When Nb2AsP in Imm2, No. 44 is calculated with r2SCAN meta-GGA, the electrons per atom (filled shells, P 3p) is 3.5 and the band centre from the Fermi level (filled shells, P 3p) is -3.91 eV.

When double perovskite MgBa2TeO6 is calculated with a hybrid's calculation of manganese's light (HSE06 ΔSCF on r2SCAN+U's structure, scaled to measurement), the energy of Mn²⁺'s emission is 2.25 eV.

We ran r2SCAN meta-GGA on RaPdCl6 in R-3m and found that its volume is 26.6 Å³ per atom.

We ran r2SCAN meta-GGA on InCoZr in P-62m, No. 189 and found that its net moment is 0.12 μB per atom.

We ran GGA-PBEsol on SrBa4Ge3 in I4/mcm, No. 140 and found that its computed band gap is 0.00 eV.

We ran HSE06 hybrid DFT on BiCu3Se4 in I-42m and found that its volume is 23.6 Å³ per atom.

We ran r2SCAN+U on SrFeMoO4 in Pmc21 and found that its density is 5.97 g/cm³ and its energy above competing phases is 69 meV/atom.

When C11H12ClFN2O2 in P-1, No. 2 is calculated with r2SCAN+rVV10, the electrons per atom (filled shells, C 2p) is 2.6, the band centre from the valence band top (filled shells, C 2p) is -5.85 eV, the electrons per atom (filled shells, H 1s) is 0.6, the band centre from the valence band top (filled shells, H 1s) is -6.46 eV, the electrons per atom (filled shells, O 2p) is 4.6 and the band centre from the valence band top (filled shells, O 2p) is -4.55 eV.

When YLaTe3 in Cmcm, No. 63 (temperature: 300 K) is calculated with r2SCAN+rVV10, the cubic forces at classical thermal displacements percent of harmonic is 19, the four phonon percent of heat carrying phonons scattering is 14 and the tunnelling percent of conductivity is 10.

We ran r2SCAN meta-GGA on SnCo4Ti3 in P4/mmm, No. 123 and found that its bulk modulus is 165 GPa.

We ran r2SCAN+rVV10 shifted to the HSE06 gap on CsCu2Sc3Te6 in C2/m and found that its refractive index at long wavelengths is 3.15, its electronic permittivity is 9.89, its refractive index at 589 nm is 3.82, its birefringence at long wavelengths is 0.170, its birefringence at 589 nm is 0.767 and its onset of direct absorption at 1 per μm is 1.16 eV.

We ran r2SCAN meta-GGA on VTi5C5 in C2/m, No. 12 and found that its elastic constant (C11) is 472 GPa, its elastic constant (C12) is 111 GPa, its elastic constant (C13) is 130 GPa, its elastic constant (C22) is 494 GPa, its elastic constant (C23) is 108 GPa and its elastic constant (C33) is 459 GPa.